Computed values

r2SCAN+U predicts that CoAuO2 [R-3m, #166] has an energy above hull of 0.0 meV/atom, a density of 10.88 g/cm³ and a formation energy with spin-orbit coupling of -0.866 eV/atom. r2SCAN+rVV10 gives RbMnSb [P4/nmm, #129] an energy above hull of 0.0 meV/atom, a cohesive energy of 2.89 eV/atom, a density of 4.68 g/cm³ and a formation energy with spin-orbit coupling of -0.522 eV/atom. r2SCAN+rVV10 gives PtF4 [Cmce] an energy above hull of 73 meV/atom, a cohesive energy of 3.32 eV/atom, a density of 7.71 g/cm³ and a formation energy with spin-orbit coupling of -1.418 eV/atom. Measurements on PtF4 (Fdd2) find a density of 7.08 g/cm³ and a formation enthalpy of -681.2 kJ/mol (at 298 K, by solution calorimetry). r2SCAN+rVV10 gives GaUCl6 [C2/m] an energy above hull of 160 meV/atom, a cohesive energy of 3.81 eV/atom, a density of 3.63 g/cm³ and a formation energy with spin-orbit coupling of -1.715 eV/atom.